DFT results

At the r²SCAN+D3(BJ) level, a (10$\bar{1}$0)-oriented surface of Ti$_{3}$Nb$_{3}$GeSi$_{2}$ (No. 189) (5.9 Å thick layer) shows a D(E) averaged from about 0.2 eV below to about 0.2 eV above E$_{F}$ of 1.150 states/eV per atom.
According to r2SCAN meta-GGA, the 119Sn Mössbauer spectrum of In4SnBi (Pmmn) has a δ(Sn) relative to CaSnO$_{3}$ or SnO$_{2}$ of 2.63 mm/s, a quadrupole splitting ΔE$_{Q}$ of Sn of -0.28 mm/s, an electric field gradient V$_{zz}$ at Sn of 3.27 ×10²¹ V/m² and an asymmetry parameter η of the Sn EFG tensor of 0.53.
In experiments on NiF2 (P42/mnm), the longitudinal speed of sound is 6.147 km/s (rutile, 300 K, isotropic Hill average from single-crystal elastic constants, ultrasonic pulse), the transverse speed of sound is 3.088 km/s (rutile, 300 K, isotropic Hill average from single-crystal elastic constants, ultrasonic pulse) and the Debye temperature is 461.9 K (rutile, 300 K, from elastic constants, from Hill average sound velocities at room temperature, ultrasonic pulse). At the AM05 level, rutile-type NiF$_{2}$ shows a longitudinal wave velocity v$_{l}$ of 5.99 km/s, a transverse sound speed c$_{T}$ of 2.96 km/s and a θ$_{Debye}$ of 434 K.
At the r2SCAN meta-GGA level, LiGaSiF$_{6}$ (No. 149) shows a Si–F nearest-neighbor distance of 1.70 angstrom, a Li–F nearest-neighbor distance of 2.01 angstrom and a Ga–F nearest-neighbor distance of 2.62 angstrom.
At the r2SCAN meta-GGA level, CsCl-type LaZn (No. 221) shows a real part of the dielectric function at 633 nm of -3.4 and an imaginary part of the dielectric function at 633 nm of 21.
At the r2SCAN meta-GGA level, ScZnGaAl (No. 47) shows an absorptive part ε$_{2}$ of the interband dielectric function averaged from 800 to 2500 nm of 20.
At the r²SCAN+U level, CuHgNiF$_{6}$ (No. 102) shows an absolute local spin moment on Cu including SOC of 0.81 μ_B, an absolute local spin moment on Ni including SOC of 1.73 μ_B and a net spin moment with SOC of 1.00 μB per formula unit.
According to r2SCAN meta-GGA, Sr$_{3}$GaGe$_{3}$ (No. 12) has a shear elastic modulus of 28 GPa and a Young's modulus of 69 GPa.
According to r²SCAN+U, NiRhO2 (Pmmm) has an average Bader volume of Ni of 10.5 Å^3, an average Bader volume of Rh of 13.9 Å^3 and an average Bader volume of O of 9.3 Å^3.
According to r²SCAN+rVV10 with HSE06 band edges, a Cr-for-Zn substitution (CrZn) in CdZnTe$_{2}$ (No. 160) (remark: further charges may be stable) has a zero-phonon line for hole capture in charge state -1 of 1.17 eV, a relaxation energy E$_{rel}$ (hole capture, initial charge -1) of 0.13 eV, a photoluminescence peak energy for radiative recombination of a valence-band hole with the defect in charge state -1 of 1.04 eV and a PL band width W(300 K) for hole capture by the -1 state of 0.19 eV.
At the r²SCAN shifted to the HSE06 gap with spin–orbit coupling level, Na$_{3}$BaSr$_{2}$Bi$_{3}$ (No. 38) shows a refractive index extrapolated to infinite wavelength of 3.32, an ε$_{∞}$ of 11.0, a refractive index at 589 nm of 3.69, a static electronic birefringence of 0.037, a Δn at 589 nm of 0.398 and a threshold energy for direct absorption of 1 per micrometer of 0.67 eV.
In experiments on LiBH4 (Pnma), the density is 0.666 g/cm³ and the bulk modulus is 14.5 GPa. At the r2SCAN meta-GGA level, LiBH4 (Ama2) shows a shear elastic modulus of 9.5 GPa, a Young's modulus of 24.3 GPa, a Poisson coefficient of 0.28, a density ρ of 0.72 g/cc, a bulk modulus −V(∂P/∂V) of 17.9 GPa and a universal anisotropy of 3.7.